Calculated properties

formula	space group	system	theory	remark	result	measured
triclinic C18H14O2S2	P-1	-	r2SCAN+rVV10	-	effective mass of electrons 1.50 m_e	-
triclinic CrW3O12	P1	n-type conduction	HSE06 + SOC	-	S at carrier concentration 1e+18 cm⁻³ and T = 900 K -820 μV/K; S at carrier concentration 1e+19 cm⁻³ and T = 900 K -622 μV/K; S at carrier concentration 1e+20 cm⁻³ and T = 900 K -424 μV/K; S at carrier concentration 1e+21 cm⁻³ and T = 900 K -225 μV/K	-
monoclinic Ca2Ni3Ga2	C2/m	-	DFT (r2SCAN)	-	electric field gradient (EFG) Vzz at calcium nuclei 3.44 ×10²¹ V/m²; η of the EFG at Ca 0.99; absolute value of eQV_zz/h at the calcium nucleus 3.39 MHz; Ca NQR frequency ν_NQR (highest line) 0.650 MHz; electric field gradient (EFG) Vzz at gallium nuclei 7.57 ×10²¹ V/m²; η of the EFG at Ga 0.64	-
monoclinic RhAu2Zn8	C2/m	-	DFT (r2SCAN)	-	position of the reflectivity dip 430 nm; reflectivity at the dip wavelength 55 %	-
monoclinic FrAgPS3	C2/m	-	r2SCAN+rVV10	-	volume 28.6 Å³/atom	-
orthorhombic K2PtS2	Immm	-	DFT (r2SCAN)	-	volume 24.2 Å³/atom	volume 23.82 Å³/atom (diffraction)
tetragonal CoRhIr2	I-4m2	-	DFT (r2SCAN)	-	second-order elastic constant C11 441 GPa; second-order elastic constant C12 221 GPa; second-order elastic constant C13 216 GPa; second-order elastic constant C33 489 GPa; second-order elastic constant C44 219 GPa; second-order elastic constant C66 192 GPa	-
monoclinic Co2SeS	P2	-	r2SCAN+rVV10	-	ΔHf -0.27 eV/atom	-
monoclinic bismuth nickel manganese oxide	P21/c	-	r2SCAN+U	has imaginary modes	softest phonon mode frequency (negative if unstable) -50 cm⁻¹; highest lattice vibrational frequency 623 cm⁻¹	-
rhombohedral Nb2CBi2	R-3m	-	r2SCAN+rVV10	-	number of 6p electrons per bismuth atom in filled states 3.2; DOS-weighted average of E − EF over occupied Bi 6p states -2.96 eV	-
monoclinic Co4NiCu5	Cm	biaxial ε∥ = +1.2%, (100) plane	EAM (force field)	-	volume 11.7 Å³/atom	-
I41/amd TiO2(101) on P-3m1 Ge2Sb2Te5(0001)	-	-	r2SCAN+rVV10	-	work of separation per unit area 0.26 J/m^2; closest atomic contact across the interface 3.03 Å; interface dipole potential 0.35 eV	-
CaYCo2Si4	Amm2	-	DFT (r2SCAN)	-	electric field gradient (EFG) Vzz at calcium nuclei 1.50 ×10²¹ V/m²; η of the EFG at Ca 0.27; absolute value of eQV_zz/h at the calcium nucleus 1.48 MHz; Ca NQR frequency ν_NQR (highest line) 0.314 MHz; electric field gradient (EFG) Vzz at yttrium nuclei 3.68 ×10²¹ V/m²; η of the EFG at Y 0.33	-
monoclinic SrIrCl6	C2/c	-	r2SCAN+rVV10	-	magnetic moment 0.12 μB per atom	-
tetragonal Nb2GeAs3	P-4m2	-	DFT (PBEsol)	-	volume 17.0 Å³/atom	-
orthorhombic Rb2YCl5	Pnma	-	r2SCAN+rVV10	-	average Bader volume of Rb 26.2 Å^3; average Bader volume of Y 14.2 Å^3; average Bader volume of Cl 31.8 Å^3	-
tetragonal La2Ag3GaAl4	P-4m2	-	DFT (r2SCAN)	-	L* value 79; a* 1; CIELAB b* (+ yellow, − blue) 1; C* 1	-
Ca5Si3 on Si(001), with segregated Ga	-	-	DFT (r2SCAN)	-	interfacial energy 0.32 J/m^2	-
Ni2AgZn	P4/mmm	-	hybrid DFT (HSE06)	without LO-TO splitting	top zone-centre optical mode 237 cm⁻¹	-
monoclinic BaMo2TeO9	-	(001) facet, Ba termination above O, from the bulk band edges	DFT (r2SCAN)	-	surface ionization energy 5.84 eV	-
tetragonal Hf2PtZn	P4/mmm	-	DFT (r2SCAN)	-	nearest-neighbour Hf–Pt distance 2.85 Å; nearest-neighbour Hf–Zn distance 2.86 Å	-
rhombohedral CaPd(CO3)2	R-3	-	DFT (r2SCAN)	-	modulus of rigidity 36.9 GPa; tensile modulus 98.3 GPa; Poisson's coefficient ν 0.33; density 3.87 g/cm^3; bulk modulus under hydrostatic loading 92.9 GPa; universal anisotropic index 2.1	-
columbite magnesium niobate	-	O_{i} defect	r2SCAN with HSE06 band edges	-	(+/0) level relative to the valence band maximum 1.52 eV; (+/0) level's depth below the conduction band minimum 3.68 eV; (0/2−) level relative to the valence band maximum 2.92 eV; (0/2−) level's depth below the conduction band minimum 2.28 eV	-
rhombohedral Sc2TeS	R3m	(01-12) facet, Sc termination above S, Sc and Te	DFT (r2SCAN)	-	workfunction 2.67 eV	-
orthorhombic BaTeS3	Pnma	-	r2SCAN+rVV10	-	elastic compliance constant s11 at T = 0 K 31.8 1/TPa; elastic compliance constant s22 at T = 0 K 15.8 1/TPa; elastic compliance constant s33 at T = 0 K 27.9 1/TPa; elastic compliance constant s12 at T = 0 K -1.85 1/TPa; elastic compliance constant s13 at T = 0 K -14.2 1/TPa; elastic compliance constant s23 at T = 0 K -5.15 1/TPa	-
orthorhombic lanthanum iodide	Cmcm	evaluated at temperature T = 600 K	r2SCAN+rVV10	-	κL,a 1.0 W/m-K; lattice thermal conductivity along the b axis 0.26 W/m-K; c-axis lattice thermal conductivity 0.84 W/m-K	-
pyrite-type zinc disulfide	-	-	r2SCAN+rVV10	-	ΔHf -0.54 eV/atom	-
CaGa4O7(100) (C2/c)/CdP2(010) (Pna21) interface	-	-	r2SCAN+rVV10 with HSE06 band edges	-	ΔEv (CaGa4O7 relative to CdP2) -2.65 eV; ΔEc (CaGa4O7 relative to CdP2) -0.29 eV	-
triclinic Er5V2O12	P-1	-	r2SCAN+U	-	Néel temperature TN with the 4f magnetic moments neglected 33 K; mean-field transition temperature TMF without 4f moments 552 K; θCW without 4f moments 501 K; spin-wave bandwidth 1130 meV; maximum magnon velocity 19 km s⁻¹; smallest spin wave velocity 6.4 km s⁻¹	-
rhombohedral Sc3GaO6	R-3	n-type conduction	r2SCAN + SOC	-	S at carrier concentration 1e+18 cm⁻³ and T = 600 K -795 μV/K; S at carrier concentration 1e+19 cm⁻³ and T = 600 K -596 μV/K; S at carrier concentration 1e+20 cm⁻³ and T = 600 K -398 μV/K; S at carrier concentration 1e+21 cm⁻³ and T = 600 K -202 μV/K	-
hexagonal Y2Pt3Al	P63/mmc	-	DFT (r2SCAN)	-	average Bader volume of Y 14.6 Å^3; average Bader volume of Pt 24.5 Å^3; average Bader volume of Al 8.1 Å^3	-
tetragonal NaGdOSe	I-4m2	Mössbauer hyperfine parameters of 155Gd	DFT (r2SCAN)	-	isomer shift δ at the Gd site referred to a source embedded in SmPd3 0.49 mm/s; Gd Mössbauer quadrupole coupling constant e²qQ -7.16 mm/s; electric field gradient (EFG) Vzz at gadolinium nuclei -16.3 ×10²¹ V/m²; η of the EFG at Gd 0.31	-